DFT-r2SCAN run on monoclinic ordered Hf0.5Zr0.25Ti0.25N (C2/m), -1.5% biaxial strain in the (100) plane finished: cell parameter a = 10.61 Å, b-axis lattice constant = 3.122 Å, cell parameter along the c axis = 5.409 Å, D_calc = 10.38 g/cc, average nearest-neighbor distance = 2.196 Å, smallest first-neighbour distance of titanium = 2.212 Å
DFT-r2SCAN run on rhombohedral LaHgSbS (R-3m), -1.2% biaxial strain in the (0001) plane finished: cell parameter a = 4.695 Å, cell parameter along the c axis = 36.11 Å, D_calc = 7.130 g/cc, average nearest-neighbor distance = 2.824 Å, smallest first-neighbour distance of sulfur = 2.821 Å, first-shell S bond distance (max.) = 2.909 Å
DFT-r2SCAN run on monoclinic Mg6Hf2ZrIn3 (C2/m), at 4 GPa finished: cell parameter a = 10.70 Å, b-axis lattice constant = 6.035 Å, cell parameter along the c axis = 7.477 Å, D_calc = 6.459 g/cc, average nearest-neighbor distance = 3.015 Å, smallest first-neighbour distance of hafnium = 3.013 Å
DFT-r2SCAN run on tetragonal Ru2CuAl3 (P4/mmm) finished: cell parameter a = 3.034 Å, cell parameter along the c axis = 8.595 Å, D_calc = 7.272 g/cc, average nearest-neighbor distance = 2.546 Å, mean Ru–neighbor distance (14 nearest neighbors) = 2.747 Å
DFT-r2SCAN run on tetragonal Sr3AsClBr2 (P4/mmm) finished: cell parameter a = 6.165 Å, cell parameter along the c axis = 6.272 Å, D_calc = 3.712 g/cc, average nearest-neighbor distance = 3.083 Å
B3LYP run on Zn2SiO4 (R-3) finished: cell parameter a = 14.077 Å, cell parameter along the c axis = 9.387 Å; vs lab value: a = 13.94, c = 9.31 Å (willemite)
DFT-r2SCAN run on rhombohedral In3Ga4Sb3As4 (R3m) finished: cell parameter a = 4.284 Å, cell parameter along the c axis = 73.67 Å, D_calc = 5.482 g/cc, average nearest-neighbor distance = 2.568 Å, smallest first-neighbour distance of arsenic = 2.451 Å, first-shell As bond distance (max.) = 2.647 Å
DFT-r2SCAN run on cobalt triantimonide skutterudite finished: cell parameter a = 9.056 Å; vs lab value: a = 9.037 Å (skutterudite)
DFT-r2SCAN run on MoP2 (Cmc21) finished: cell parameter a = 3.162 Å, b-axis lattice constant = 11.20 Å, cell parameter along the c axis = 5.002 Å, D_calc = 5.923 g/cc, average nearest-neighbor distance = 2.267 Å, smallest first-neighbour distance of phosphorus = 2.160 Å; vs lab value: a = 3.13, b = 11.12 Å (single crystal, single-crystal X-ray diffraction, on the paper's own axes)
DFT-r2SCAN run on C15 TaV2 (Fd-3m), cobalt dopant on a vanadium site, 1 in 16 finished: cell parameter a = 7.076 Å, average nearest-neighbor distance at the 6-coordinate dopant site = 2.471 Å, atomic volume change ΔΩ/Ω0 = -1.088 %
DFT-r2SCAN run on tetragonal Ag9Pd (P4/m) (remark: doubtful: the k-mesh, or the interpolation on it, may be too coarse) finished: cell parameter a = 6.431 Å, cell parameter along the c axis = 4.116 Å
DFT-r2SCAN run on CaTiF6 (Fm-3m) finished: cell parameter a = 8.241 Å, D_calc = 2.396 g/cc, average nearest-neighbor distance = 1.918 Å